Cu3Ga3Se4Br4 in P-4; DFT (r2SCAN); magnetization M 0.00 Bohr magnetons per atom
CsLuO2 in P4/nmm; hybrid DFT (HSE06); calculated Eg 4.36 eV
antifluorite dilithium oxide; DFT (LDA); average volume per atom 7.5 Å³ per atom; vs measured: volume 8.23 Å³/atom (diffraction)
Cs2KPdF6 in I4/mmm; DFT (r2SCAN); E_f -2.50 eV/atom
WVC2 in P-6m2; DFT-PBE; average volume per atom 10.0 Å³ per atom
Cs3TlIn2 in C2/m; DFT-PBE; average volume per atom 50.9 Å³ per atom
Si2GeSn in P-4m2, (001) in-plane biaxial strain of -1.5%, no out-of-plane cell relaxation; GFN1-xTB (tight binding); energy relative to the unstrained structure 5.819 meV/atom; average in-plane stress (tensile positive) -2.537 GPa
Cs3Zr2Cl9 in P63/mmc; r²SCAN+rVV10; density 3.57 g cm⁻³; E_hull (compound itself excluded from the hull) 7 meV/atom; cohesive energy per atom 4.18 eV/atom